Computed values

Compound	Symmetry	System	Functional	Remark	Result	expt.
monoclinic TlAgMnBr<sub>5</sub>	C2/c	-	r2SCAN+U+rVV10	-	EFG tensor eigenvalue V<sub>zz</sub> for Tl 9.58 ×10²¹ V/m²; asymmetry parameter of the electric field gradient at Tl 0.26; EFG tensor eigenvalue V<sub>zz</sub> for Ag 3.33 ×10²¹ V/m²; asymmetry parameter of the electric field gradient at Ag 0.68; EFG tensor eigenvalue V<sub>zz</sub> for Mn 0.76 ×10²¹ V/m²; asymmetry parameter of the electric field gradient at Mn 0.59	-
hexagonal Ti<sub>2</sub>AgPdGa<sub>2</sub>	P-6m2	at a pressure of 12 GPa	GGA-PBEsol	-	frequency of the lowest Γ-point optical mode (negative values denote imaginary frequencies) 81.65 cm⁻¹	-
hexagonal K<sub>2</sub>NbVS<sub>4</sub>	P-6m2	-	PBEsol+DMFT	-	maximum dynamically screened moment of a d shell in the paramagnetic state 0.220 μB; largest instantaneous d-electron local moment 1.883 μB	-
rhombohedral BiI3	R-3	Bi vacancy, in equilibrium with the phases into which the crystal would decompose	r2SCAN+rVV10 with HSE06 band edges	-	midgap formation energy 2.53 eV	-
rhombohedral Ge<sub>6</sub>C	R3m	neutral C vacancy (VC) (site 1 of 2), 42-atom supercell, C-rich conditions	SevenNet-l3i5 (machine-learned potential)	-	defect formation energy -2.51 eV	-
BaZrS3	Cc	-	r2SCAN+rVV10	-	energy above the hull (EAH) 66 meV atom⁻¹; atomisation energy per atom 5.58 eV/atom; D<sub>calc</sub> 4.22 g/cm3	-
cubic Ba<sub>12</sub>Pd<sub>6</sub>In	Im-3	-	r²SCAN	-	E<sub>f</sub> -0.45 eV/atom	-
W(110) [Im-3m]/HoAuSn(110) [F-43m]	-	-	r2SCAN+rVV10 with HSE06 band edges	this method failed a lab check: a barrier's change between two metals on one substrate; 4f levels left out	n-type Schottky barrier height 0.0865 eV; p-type Schottky barrier height -0.0463 eV	-
trigonal SrMoSbO<sub>6</sub>	P-31c	T/K = 600	r2SCAN+U	-	ω at 50% κ<sub>ph</sub> accumulation (100 nm grains) 61 cm⁻¹; ω at 90% κ<sub>ph</sub> accumulation (100 nm grains) 253 cm⁻¹	-
ZnGa2ON2	P3m1	temperature: 300	Boltzmann equation in r2SCAN+rVV10	-	average lattice thermal conductivity at 300 K (r2SCAN+rVV10) 56.6 W/(m K); worst-direction phonon thermal conductivity k<sub>ph</sub> at 300 K (Boltzmann transport, r2SCAN) 33.63 W/(m K); κ<sub>L</sub> anisotropy (max/min) at 300 K from the r²SCAN phonon BTE 2.03; mean phonon Γ/ω at 300 K (r2SCAN BTE) 0.60 %; relative coherence contribution to the lattice thermal conductivity at 300 K (BTE, r2SCAN) 0.32 %	-
tetragonal BaZnInSn<sub>2</sub>	I-4m2	-	r²SCAN	-	bandwidth of hyperbolic dispersion 0.06 eV; absorptive part ε<sub>2</sub> of the interband dielectric function averaged from 800 to 2500 nm 31	-
rhombohedral Mg<sub>3</sub>InGaO<sub>6</sub>	R3m	-	HSEsol	-	calculated min. direct gap 3.92 eV; D<sub>calc</sub> 4.65 g/cm3; formation energy with respect to competing phases 60 meV atom⁻¹	-
tetragonal Ti<sub>3</sub>Rh<sub>2</sub>Cu	P4/mmm	-	r²SCAN	-	bandwidth of hyperbolic dispersion 0.00 eV; absorptive part ε<sub>2</sub> of the interband dielectric function averaged from 800 to 2500 nm 46	-
La3Ga5SnO14	P321	-	HSE06	-	calculated min. direct gap 5.27 eV; calculated band-gap energy (incl. SOC) 5.16 eV; calculated lowest direct energy gap with spin–orbit effects 5.25 eV	band gap 4.6 eV (UV-vis absorption edge), band gap 4.6 eV (langasite family)
monoclinic Na<sub>3</sub>Nd(BO<sub>3</sub>)<sub>2</sub>	P2<sub>1</sub>/c	-	r²SCAN	without LO-TO splitting	highest Γ-point phonon frequency 1346 cm⁻¹	-
triclinic MgMn<sub>6</sub>(PO<sub>4</sub>)<sub>6</sub>	P1	-	r2SCAN+U	-	energy above the hull (EAH) 94 meV atom⁻¹; D<sub>calc</sub> 3.14 g/cm3	-
TiPt2S2Se4	C2/m	on the lattice of HfPt2S2Se4	r2SCAN+D3(BJ)	-	frequency of the lowest Γ-point optical mode (negative values denote imaginary frequencies) -122.9 cm⁻¹	-
tetragonal Sc<sub>4</sub>CuZn	P4/mmm	-	r²SCAN	-	average QTAIM charge of Cu -1.83 e; average QTAIM charge of Zn -1.69 e	-
tetragonal Sc<sub>2</sub>Ir<sub>4</sub>GaAl	P4/mmm	-	r²SCAN	-	first-neighbor distance r(Ir–Al) 2.68 Å; first-neighbor distance r(Sc–Ir) 2.68 Å; first-neighbor distance r(Ir–Ga) 2.70 Å	-
monoclinic Rb<sub>2</sub>ZrSi<sub>2</sub>O<sub>7</sub>	P2<sub>1</sub>/m	-	r²SCAN	-	number of 4p electrons per rubidium atom in filled states 6.0; barycentre of the filled part of the Rb 4p band referenced to the valence band edge E<sub>v</sub> -8.97 eV; number of 4d electrons per zirconium atom in filled states 1.8; barycentre of the filled part of the Zr 4d band referenced to the valence band edge E<sub>v</sub> -3.27 eV; number of 3p electrons per silicon atom in filled states 0.9; barycentre of the filled part of the Si 3p band referenced to the valence band edge E<sub>v</sub> -3.99 eV	-
tetragonal Ba<sub>2</sub>Hg	I4/mmm	-	r2SCAN+rVV10	-	exfoliation energy (E<sub>exf</sub>) 40.8 meV/Å²; non-dispersion part of the exfoliation energy 32.88 meV/Å²	-
monoclinic LiVO<sub>2</sub>Cl<sub>2</sub>	P2<sub>1</sub>	-	r²SCAN	-	E<sub>g</sub> (r2SCAN, no SOC) 1.75 eV	-
orthorhombic Ca<sub>2</sub>MgP<sub>2</sub>	Cmc2<sub>1</sub>	-	r²SCAN	-	high-frequency dielectric constant ε<sub>∞</sub> 7.12; phonon contribution to the static permittivity 7.42; refractive index n 2.67; linear birefringence 0.018; electronic zero-frequency reflectivity R(0) 0.207; electronic polarizability 18.9 Å³ per formula unit	-
rhombohedral Zn<sub>5</sub>S<sub>2</sub>SeTe<sub>2</sub>	R3m	uniaxially strained by +1% along [1-100]	GGA-PBEsol	-	frequency of the lowest Γ-point optical mode (negative values denote imaginary frequencies) 32.81 cm⁻¹	-